Computed values

When platinum diantimonide (PtSb2) in Fm-3m is calculated with HSE06 hybrid DFT, the atomic volume is 23.7 Å3/atom. Measurements on PtSb2 (Pa-3) find a volume of 22.28 Å³/atom (diffraction).

We ran r2SCAN+U on CaMg6MnO8 in P4/mmm and found that its distance between the nearest magnesium and oxygen atoms is 2.03 angstrom, its distance between the nearest calcium and oxygen atoms is 2.17 angstrom and its distance between the nearest manganese and oxygen atoms is 2.17 angstrom.